Crystal, Symmetry, Case, Theory, Remark, Result, experiment
Si, Ia-3, -, r2SCAN, -, attenuation length at a wavelength of 30.4 nm from time-dependent DFT 313.8 nm; attenuation length at a wavelength of 58.4 nm from time-dependent DFT 92.5 nm; 30.4 nm reflectivity calculated with time-dependent DFT 0.20 %; 58.4 nm reflectivity calculated with time-dependent DFT 6.8 %, -
tetragonal Ir2VGa, "P4/mmm, #123", -, r2SCAN + SOC, -, Ir orbital moment for magnetization along [1 −1 0] 0.010 μ_B; V orbital moment for magnetization along [1 −1 0] 0.018 μ_B; Ir orbital moment for magnetization along [110] 0.007 μ_B; V orbital moment for magnetization along [110] 0.022 μ_B, -
hcp Ni, P63/mmc, -, r2SCAN, -, elastic shear modulus 91.4 GPa; elastic modulus (E) 240 GPa; Poisson ratio (ν) 0.31; ρ 9.24 g/cm3; modulus of hydrostatic compression 214 GPa; universal elastic anisotropy index 0.80, "Ni (Fm-3m): shear modulus 80 GPa, Young's modulus 210 GPa (approximate), Poisson's ratio 0.31 (293 K), density 8.902 g/cm³ (99.95% pure), bulk modulus 187.6 GPa (0 K)"
hexagonal TaCoIr, "P6_3/mmc, #194", -, r2SCAN, -, Ta–Co nearest-neighbor distance 2.45 Å; smallest iridium–iridium separation d_min 2.67 Å, -
orthorhombic C8H3ClN3OS4, "Pna2_1, #33", -, r2SCAN+rVV10, -, N 2p orbital occupancy per atom 3.4; occupied N 2p band centre relative to EF -5.19 eV; S 3p orbital occupancy per atom 3.5; occupied S 3p band centre relative to EF -5.36 eV; Cl 3p orbital occupancy per atom 5.0; occupied Cl 3p band centre relative to EF -5.51 eV, -
NaGaGe2O6 pyroxene, -, -, r2SCAN, -, "κph,a (300 K, r2SCAN BTE) 3.00 W/(m·K); lattice thermal cond. κ_latt ∥ b (T = 300 K, r2SCAN, Boltzmann eq.) 3.32 W/(m·K); κph ∥ c (300 K, BTE, r2SCAN) 4.53 W/(m·K); thermal-conductivity-weighted median phonon mean free path at 300 K from r2SCAN BTE calculations 18.8 nm; average LTC at 300 K excluding isotope scattering, from r2SCAN Boltzmann transport calculations 3.68 W/(m·K); proportion of heat-carrying phonon scattering due to four-phonon interactions in an r2SCAN BTE calculation at 300 K 15.3 %", -
hexagonal Sr(BF4)(PF6), "P-62m, #189", -, r2SCAN, -, n (E ⊥ c) 1.365; refractive index for light polarized along the c axis 1.368, -
monoclinic Ni3TeO6, "P2_1/c, #14", -, r2SCAN+U, -, C11 335 GPa; C12 128 GPa; C13 88.2 GPa; C22 306 GPa; C23 107 GPa; C33 205 GPa, -
cubic NaEuIrH6, "F-43m, #216", -, r2SCAN, -, magnetization 0.82 T, -
tetragonal Ba2Ag3ZnGa4, "P-4m2, #115", -, r2SCAN, -, B0 54 GPa, -
orthorhombic Y3RhIr2Ga2Sn, "Amm2, #38", -, r2SCAN, -, Sn 5p orbital occupancy per atom 2.7; occupied Sn 5p band centre relative to EF -3.27 eV, -
monoclinic MgHg2Te3, "Cc, #9", -, perturbation theory (r2SCAN), -, ion-clamped dielectric constant passed to AMSET 9.3, -
trigonal AuNiAl2, "P3m1, #156", -, PBEsol, -, computed electronic band gap 0.0 eV, -
tetragonal ordered In0.75Ga0.25P, "I-42m, #121", -, r2SCAN+rVV10, -, computed electronic band gap 1.3 eV, "In0.75Ga0.25P (P63mc): band gap 1.6 eV (nanostructure, 10 K, photoluminescence assigned to band-to-band emission)"
tetragonal Sr2RhIrSi2, "P-4m2, #115", -, r2SCAN+rVV10, -, principal EFG component Vzz at the Sr site -4.13 ×10²¹ V/m²; ηQ(Sr) 0.07; magnitude of e²qQ/h at the Sr site 30.5 MHz; highest Sr NQR frequency 5.08 MHz; ηQ(Rh) 0.00, -
Au2AsPO8, C2, +1.2% uniaxial strain along [010], r2SCAN, -, static k value 6, -
tetragonal Ca2LaAlN, "P4/mmm, #123", "neutral missing Ca atom (V_Ca), 30-atom cell, from the pure elements", PBEsol, -, defect formation energy 2.4 eV, -
CoPt2, I41/amd, -, r2SCAN, -, computed electronic band gap 0.0 eV, -
AsP3, Cm, -, r2SCAN + SOC, "The undoped crystal's own electrons and holes change the coefficient by 10 μV/K or more up to 10¹⁹ per cm³ at 300 K, up to 10²⁰ at 600 K and up to 10²⁰ at 900 K, and the second set's often at heavier doping and lower temperature too. Those values, of which some even have their sign reversed, hang on the gap, and on giving electrons and holes the same relaxation time. r2SCAN usually makes a gap too narrow. HSE06 gives these bands a gap of 0.55 eV", "thermopower S at 300 K (undoped, direction of third-highest electrical conductivity) -410 μV K⁻¹; thermopower S at 600 K (undoped, direction of third-highest electrical conductivity) -299 μV K⁻¹; thermopower S at 900 K (undoped, direction of third-highest electrical conductivity) -253 μV K⁻¹", -
cubic TaFe4Pt, "F-43m, #216", -, r2SCAN, -, "ε″ (interband, 3 eV) 13; ε″ (interband, 5 eV) 11", -
rhombohedral LiPtF6, "R-3, #148", -, r2SCAN, -, total magnetic moment per atom 0.1 μB per atom, -
tetragonal CaZnPN, "P4/nmm, #129", -, HSE06, -, lowest zone-centre optic mode frequency (negative when imaginary) -164.1 1/cm, -
tetragonal NbMnPd14, "P4/mmm, #123", -, r2SCAN, -, average Bader volume of Nb 12.3 Å^3; average Bader volume of Mn 10.7 Å^3; average Bader volume of Pd 15.5 Å^3, -
tetragonal U2AuSb4, "P-4m2, #115", -, r2SCAN+rVV10, -, V/N 26 Å³ per atom, -